Calculated properties

r2SCAN predicts that Na2Eu(CO3)F3 in Pbca, No. 61 has a magnetic moment on the europium atom of 5.97 μ_B.

r2SCAN gives Sr2Ir4ZnSb3 in P-4m2, No. 115 a bare intraband plasma frequency ħω_p of 3.33 eV, a lowest bare plasma energy over all polarisations of 2.60 eV, an energy of the lowest-lying plasmon of 13.74 eV, a −ε′/ε″ (633 nm) of 0.05, a solar energy absorption of an opaque layer of 45 % and a T_vis of a 10 nm film of 29 %.

r2SCAN predicts that La3Ir4Ge4 in Immm has a nearest-neighbour Ir–Ge distance of 2.48 Å, a nearest-neighbour La–Ir distance of 3.19 Å and a nearest-neighbour La–Ge distance of 3.20 Å.

WC predicts that BaGa2Te4 in P4/nbm, No. 125 has an atomic volume of 34.0 Å³ per atom.

r2SCAN shifted to the HSE06 gap predicts that YSiF7 in P21, No. 4 has a long-wavelength refractive index of 1.43, an electronic dielectric constant of 2.04, a n(589 nm) of 1.43, a Δn (long-wavelength limit) of 0.015, a birefringence (λ = 589 nm) of 0.016 and a νd of 120.

r2SCAN gives YSc2IrO8 in Cmmm, No. 65 a Fermi-level density of states of 0.18 per eV per atom.

Measurements on KNaZnO2 (P21/c) find a volume of 15.13 Å³/atom (diffraction). r2SCAN predicts that KNaZnO2 in C2/c, No. 15 has an atomic volume of 14.9 Å³ per atom.

r2SCAN predicts that the 119Sn Mössbauer spectrum of Rh2Pt3Sn in Fddd has an isomer shift (IS) at the Sn site relative to CaSnO3 or SnO2 of 1.22 mm/s, a ΔEQ(Sn) of -0.38 mm/s, a zz component of the Sn electric-field-gradient tensor in its principal axis system of 4.60 ×10²¹ V/m² and an EFG asymmetry parameter η at the Sn site of 0.01.

r2SCAN+rVV10 predicts that PdCoO2(01-12) deposited on WSi2(101) has an ideal work of separation of 2.41 J m⁻², a minimum interfacial distance of 1.70 Å and a ΔΦ (PdCoO2 relative to WSi2) of -0.148 eV.

r2SCAN gives La2Au3Sn6 in Cmcm a Sn 5s electron count per atom (filled states) of 1.5, an occupied Sn 5s band centre relative to EF of -7.43 eV, a Sn 5p electron count per atom (filled states) of 2.7 and an occupied Sn 5p band centre relative to EF of -2.90 eV.

r2SCAN+rVV10 gives Cs4AuH2Cl in P2/m, No. 10 a ⟨V_Bader⟩(Cs) of 41.1 Å³, a ⟨V_Bader⟩(Au) of 47.9 Å³, a ⟨V_Bader⟩(H) of 21.3 Å³ and a ⟨V_Bader⟩(Cl) of 39.1 Å³.

r2SCAN+rVV10 predicts that BaCaMgBi2 in Cmc21 (at 600 K) has a κL along a of 1.2 W m⁻¹ K⁻¹, a phonon thermal conductivity along b of 0.90 W m⁻¹ K⁻¹ and a κph ∥ c of 0.69 W m⁻¹ K⁻¹.

BEEF-vdW predicts that Sc9HfZr2 in Immm, No. 71 has a formation energy from the elements of 0.05 eV per atom.

r2SCAN gives Fe2AuO in Ima2, No. 46 a zz component of the O electric-field-gradient tensor in its principal axis system of -1.98 ×10²¹ V/m², an EFG asymmetry parameter η at the O site of 0.96, a magnitude of CQ(O) of 1.23 MHz and a highest-frequency O NQR line of 0.327 MHz.

r2SCAN+rVV10 predicts that Ba6Sb3As in P21/c, No. 14 has a C11 of 37.6 GPa, a C12 of 23.4 GPa, a C13 of 17.1 GPa, a C22 of 55.8 GPa, a C23 of 18.0 GPa and a C33 of 28.4 GPa.

r2SCAN and r2SCAN+rVV10 gives WO(SO4)2 in P21/c a static relative permittivity of 5.0.

r2SCAN predicts that LaPdGe2 in Cmcm, No. 63 has a DOS within ~0.4 eV of EF of 0.393 states/eV per atom.

GW (G0W0@HSE06) predicts that CaCdAsH in P63mc, No. 186 (constrained to the CaCdPH lattice) has a theoretical band gap of 2.20 eV.

r2SCAN predicts that Rb5Nb3OF18 in I4cm, No. 108 has a nearest-neighbour Nb–O distance of 1.79 Å, a nearest-neighbour Nb–F distance of 1.93 Å and a nearest-neighbour Rb–F distance of 2.75 Å.

r2SCAN+rVV10 gives TlGa3(BO3)4 in P2/c, No. 13 a formation energy from the elements of -2.21 eV per atom.

LDA predicts that Ta2Mn3Al in P4/mmm (-1.2% biaxial strain in the (110) plane) has a net magnetic moment μ of 0.26 μB per atom.

HSE03 gives V3Mn in Cmmm, No. 65 a DOS within ~0.2 eV of EF of 0.793 states/eV per atom and a ⟨vF⟩ of 4.496 10⁵ m/s.

r2SCAN gives Au2CdGeSe3Te in Cm, No. 8 a formation energy from the elements of -0.21 eV per atom.

r2SCAN with HSE06 band edges gives an O-site vacancy in tetragonal garnet calcium metagermanate (16f site at (0.07, 0.33, 0.03)) (remark: further charges may be stable) a (0/2+) defect level above the top of the valence band of 2.75 eV and a (0/2+) defect level below the bottom of the conduction band of 1.82 eV.